Calculated properties

HSE predicts that tetragonal Y5AuTe4 (I4/m) has a calculated E_g of 0.00 eV.
HSE gives p-type carriers in PbFCl-type NdSF a highest power factor normalised by the relaxation time at 300 K of 18 ×10¹⁰ W/(m K² s), a highest power factor normalised by the relaxation time at 600 K of 37 ×10¹⁰ W/(m K² s) and a highest power factor normalised by the relaxation time at 900 K of 62 ×10¹⁰ W/(m K² s).
r2SCAN with HSE06 band edges predicts that Tb on Sm's site in SmOF (R-3m) (in the growth that favours it most) (remark: further charges may be stable) has a defect formation energy ΔH_D,q (q = 0, E_F = E_V) of 0.02 eV.
r²SCAN predicts that a statistically disordered mixed crystal of NbxTb1−xB2 (x = 0.25) (P6/mmm) has a formation energy per atom of -0.67 eV per atom.
r²SCAN gives orthorhombic TiRu5 (Cmmm) a density of 10.95 g/cc, a mean NN distance of 2.613 Å, a lattice constant a of 3.785 Å, a b-axis length of 11.77 Å, a c of 3.768 Å and a ⟨d_NN⟩ (Ru site, 12-fold coordination) of 2.698 Å.
r2SCAN+rVV10 gives orthorhombic C6H8NNaO5 (Ima2) a formation energy per atom of -0.56 eV per atom.
r²SCAN gives monoclinic Ti5NbC4 (C2/m) a bulk modulus of 191 GPa.
r2SCAN+SOC predicts that conduction electrons in tetragonal AgHg2InTe4 (I-42m) (remark: The undoped crystal's own electrons and holes change the coefficient by 10 μV/K or more up to 10¹⁸ per cm³ at 300 K, up to 10¹⁸ at 600 K and up to 10¹⁹ at 900 K, and the second set's often at heavier doping and lower temperature too. Those values hang on the gap, and on giving electrons and holes the same relaxation time. r2SCAN usually makes a gap too narrow. HSE06 gives these bands a gap of 0.25 eV) has a S (600 K, doping 1e+18 cm⁻³) of -74 uV/K and a S (600 K, doping 1e+19 cm⁻³) of -81 uV/K.
r²SCAN gives hexagonal Zr3PdPt2Zn3 (P-62m) a worst-axis ρ_0λ of 20.4 ×10⁻¹⁶ Ω m².
HSE gives BaInSb (P3m1) a calculated E_g of 0.66 eV.
r²SCAN gives the (001) surface plane of monoclinic Lu5Ru2O12 (C2/m) (terminated by half a layer of Ru over 2 O) a specific surface energy of 1.52 J m-2.
r²SCAN predicts that hexagonal Y3PdAgAuIn3 (P-6) has a formation energy per atom of -0.78 eV per atom.
HSE predicts that the (110) surface plane of cubic CaYIr (F-43m) (11.9 Å film) has a calculated E_g of 0.00 eV.
HSE predicts that electrons trapped by the film itself in amorphous Al25Si12.5O62.5 (mean over sites) (remark: this method failed its lab check; a learned potential made the glass; HSE06 spreads holes too much in silica) has a defect U_eff, charge state -1 of -0.82 eV.
r2SCAN+rVV10 gives Cu2CdGeS3Se (Cm) a calculated minimum direct band gap of 0.639 eV.
r²SCAN predicts that tetragonal Sr2Cu2CoO2Se2 (I4/mmm) has a V/N of 16.8 Å³/atom. Experimentally, it has a volume of 16.72 Å³/atom (298 K, diffraction).